According to r²SCAN, Cr3Si-type Ti3Pt has a volume of 15.9 Å³ per atom. As measured, it has a volume of 15.91 Å³/atom (diffraction).

At the r2SCAN+rVV10 level, CsTlCl4 (space group P2_1/c) shows a formation energy of -1.44 eV per atom.

At the B3LYP level, Li2SiSe3 (space group Imm2) (on the lattice of Li2GeSe3) shows a calculated band gap of 2.12 eV.

According to r2SCAN + SOC, ordered AuGaSe0.5S1.5 (space group C2) has a valence spin splitting of 93 meV, a valence spin splitting coefficient α of 0.51 eV Å, a conduction spin splitting of 7 meV and a conduction spin splitting coefficient α of 0.31 eV Å.

At the r²SCAN level, the (0001) surface of Ba3YIr2O9 (space group P63/mmc) (ending in half a plane of Y over BaO3) shows a surface energy of 1.53 J/m².

According to r²SCAN, VWSi2 (space group P21) has a magnetic moment of 0.00 μB per atom.

According to r²SCAN, Gd2CF2 (space group P-3m1) (temperature: 300 K) has a lattice thermal conductivity of 5.9 W/(m K), an isotopically pure lattice thermal conductivity of 6.0 W/(m K), a lattice thermal conductivity in 100 nm grains of 4.2 W/(m K), a lattice thermal diffusivity of 2.5 mm²/s, an isochoric heat capacity of 2.35 MJ/(m³ K) and a heat capacity weighted anharmonic linewidth percent of frequency of 2.7.

According to r2SCAN+rVV10 with HSE06 band edges, SiO2(01-11) (P3_221) deposited on La2SiO5(010) (P2_1/c) has a valence offset (film less substrate) of -0.922 eV and a conduction offset (film less substrate) of 0.700 eV.

At the r2SCAN+U level, SrMnTaO5 (space group C2/c) shows an energy above hull of 100 meV/atom, a density of 6.22 g/cm³ and a formation energy with spin-orbit coupling of -2.885 eV/atom.

At the r²SCAN level, the VNi12AuZn2 (111) surface (space group I4/mmm) shows a surface energy of 1.98 J/m².

At the r²SCAN level, the Cu2ZnGeTeS3 (20-1) surface (space group Cm) (terminated by Cu2TeS over Ge) shows a work function of 5.45 eV.

According to r²SCAN, Mg2Mn3CrS8 (space group C2/m) (remark: without LO-TO splitting) has a highest zone-center phonon of 378 cm⁻¹.

At the r2SCAN+rVV10 with HSE06 band edges level, O substituting for S (O_S) in germanium monosulfide (space group P2_1/m) (growth conditions giving the lowest defect formation energy) (remark: The perfect crystal gains by a distortion that a defect or a carrier set off in another calculation, so it is probably unstable at 0 K, and these numbers are for the undistorted form) shows a formation energy with Fermi level in mid gap of 0.82 eV.

According to r2SCAN+rVV10 with HSE06 band edges, interstitial Sr (Sr_i) in SrCa2P2 (space group P-3m1) (remark: further charges may be stable) has a transition level above valence band (+2/+1) of 2.07 eV, a transition level below conduction band (+2/+1) of 0.25 eV, a transition level above valence band (+1/0) of 2.26 eV and a transition level below conduction band (+1/0) of 0.06 eV.

According to r²SCAN, Mg4ZnSn (space group R-3m) has an interband ε2 (3 eV) of 20 and an interband ε2 (5 eV) of 3.1.

At the r2SCAN shifted to the HSE06 gap level, Gd2SiO4(CO3) (space group P-1) shows a refractive index at long wavelengths of 1.77, an electronic permittivity of 3.13, a refractive index at 589 nm of 1.78, a birefringence at long wavelengths of 0.076, a birefringence at 589 nm of 0.079 and a Abbe number of 72.